When SrNb2O6 (C2/m) is calculated with mBJ, the computed band gap is 4.55 eV. As measured, SrNb2O6 (P21/c) has a band gap of 4.18 eV (powder, UV-vis diffuse reflectance absorption edge). We ran PBEsol+SOC on NiCN₂ (Cmcm) and found that its maximum spin magnetic moment on a single atom is 0.992 μB and its largest magnitude of the atomic orbital moment μL is 0.081 μB. When 1L-PdSe₂/1L-ZrS₂ is calculated with r2SCAN+rVV10 with HSE06 band edges, the conduction band offset ΔEc (positive if lower in the bottom layer) is 1.181 eV. When BaPtIn₂ (Cmcm) is calculated with PBEsol+SOC, the critical temperature Tc (Coulomb pseudopotential μ* = 0.10) is 0.11 K and the critical temperature Tc (Coulomb pseudopotential μ* = 0.16) is 0.00 K. When LaIr₃ (R3̄m) is calculated with r2SCAN+D4, the heat of formation is -0.57 eV/atom. We ran r2SCAN shifted to the HSE06 gap on BaAg₂SiS₄ (I222) and found that its computed offset of the absorption onset above the band gap is 1.31 eV, its direct absorption onset at α = 10 μm⁻¹ is 3.74 eV, its direct absorption coefficient at 589 nm is 0.00 per μm and its photovoltaic efficiency limit of a 0.5 μm film from direct optical transitions is 3.3 %. We ran r²SCAN on PbZrP2O8 (P-3m1) and found that its lowest zone-centre optic mode frequency (negative when imaginary) is -68.35 cm^-1. When Ag₂CdGeSeTe₃ (Aem2) (42% unlike-species pairs, Cm ordering) is calculated with PET-OMat-S (machine-learned potential), the cell volume per atom is 31.7 Å3/atom. We ran r²SCAN on Pd₂ZrAl (P6₃/mmc) and found that its computed band gap is 0.00 eV. Experimentally, Pd2ZrAl (Heusler, Fm-3m) has a band gap of 0 eV (a metal, no gap). When YWB₄ (Pbam) (at 300 kelvin) is calculated with r²SCAN, the median heat-carrier MFP is 240 nm, the median group velocity of heat-carrying phonons is 4.3 km s⁻¹ and the median relaxation time τ of the heat carriers is 57 ps. We ran r²SCAN on RbNiU₂S₄ (Cmcm) and found that its local magnetic moment on Ni is -0.24 μB and its local magnetic moment on U is 2.23 μB. When CdS(0001) covered by VNi₂Ga is calculated with r²SCAN, the specific interface energy γi is 0.44 J m-2. When the (001) surface of Sr2CdWO6 (P21/c) (ending in half a plane of Sr over O) is calculated with r²SCAN, the change in distance of the outermost Sr atoms from the slab midplane on relaxation is -0.41 Å. We ran optB86b-vdW on F (C2/m) and found that its lowest zone-centre optic mode frequency (negative when imaginary) is 43.49 cm^-1. When a neutral O monovacancy (V_O) (2-fold site) in CuTi₂O₅ (C2/c) (32-atom cell, chemical potentials of the pure elements) is calculated with r2SCAN+rVV10 (remark: doubtful: it includes the strain energy of another functional's geometry), the energy of formation is 4.49 eV. We ran r2SCAN on a learned potential's paths on Si hopping between interstitial positions in YFeCuSi₂ (I4̄m2) (path: the easiest) and found that its migration barrier is 0.56 eV.